Simulation summary

CdMg₄S₄Se [I4̄m2] by optB86b-vdW → computed band gap 2.51 eV
BaAg₂SnS₄ [I222], -3.6% uniaxial strain along [010] by WC → computed band gap 0.29 eV; vs experiment: unstrained BaAg2SnS4 (I222): band gap = 1.77 eV (powder, UV-Vis-NIR diffuse reflectance)
BiMoO₄ [C2/c] by DFT-HSE06 → computed band gap 0.00 eV
AgAl2O3I [Cm] by HSE12 (remark: doubtful) → computed band gap 0.61 eV
MoCr₂ [Fd3̄m] by optPBE-vdW → computed band gap 0.00 eV
Ga₆SbAs₅ [Cm] by DFT-PBEsol (remark: doubtful: the gap is so narrow that the bands may be crossed or inverted) → computed band gap 0.04 eV
Sr2La3Nb3O14 [P21] by DFT-r2SCAN → computed band gap 3.51 eV
Cs2VTe2S [C2/m] by DFT-HSE06 → computed band gap 1.92 eV
TaTi [P4/nmm], -3% biaxial strain in the (100) plane by DFT-r2SCAN → computed band gap 0.00 eV
LaIr₂B₂N [Fmmm] by HISS → computed band gap 0.00 eV
TiVSe₂I₂ [Imm2] by DFT-HSE06 → computed band gap 1.39 eV
TiIn2AlO6 [R3], -1% biaxial strain in the (0001) plane by DFT (LDA) → computed band gap 0.00 eV
K₂BaCeSe₄ [P2/m] by DFT-HSE06 → computed band gap 1.59 eV
TaRuCoZn [F4̄3m] by r²SCAN+rVV10 → computed band gap 0.00 eV
AgCd₂GaSe₂S₂ [Pm] by DFT-HSE06 → computed band gap 0.18 eV
SrPdAu₄ [P6̄m2] by DFT-r2SCAN → computed band gap 0.00 eV
BaCaAg₂AsP [C2/m] by r²SCAN+D3(BJ)-ATM+SOC → computed band gap 0.32 eV
Hf₂AlC MAX phase (112̄0), 4.9 Å film by DFT-r2SCAN → computed band gap 0.00 eV
GeSiO₄ [Cmmm], at 4 GPa by HSEsol → computed band gap 5.39 eV
Na₂InAlTe₄ [I4̄] by DFT-HSE06 → computed band gap 2.54 eV
B₂PN [P4̄m2] by GFN1-xTB (tight binding) → computed band gap 2.77 eV
Zr₃Co₂Pd₂In₂Sb [I4̄m2] by BEEF-vdW → computed band gap 0.00 eV
SrYIn [I4/mmm] by DFT-r2SCAN → computed band gap 0.00 eV
Bi₀.₂₅Lu₀.₇₅VO₄ [I4₁/amd], random mixed crystal by DFT-HSE06 → computed band gap 4.07 eV
cobalt distannide (CoSn₂) [I4/mcm] by DFT-r2SCAN → computed band gap 0.00 eV
CuCoS₂ [P2₁/m] by PBEsol+U → computed band gap 0.36 eV
Ba₇PS₅ [Cmcm] by DFT-HSE06 → computed band gap 0.00 eV
zinc-blende GaAs [F-43m], +2.25% shear strain between [001] and [110] by N12-SX → computed band gap 1.29 eV; vs experiment: unstrained GaAs (F-43m): band gap = 1.43 eV (bulk)
Ca₄SbAsBr₂ [P2/m] by DFT-HSE06 → computed band gap 1.63 eV
monoclinic BaBiO3 [C2/m] by DFT-r2SCAN → computed band gap 0.29 eV
NaSr2BiO [P4/mmm] by DFT-HSE06 → computed band gap 0.89 eV
ZrAuAl [P63/mmc], -3% uniaxial strain along [11-20] by HSEsol → computed band gap 0.00 eV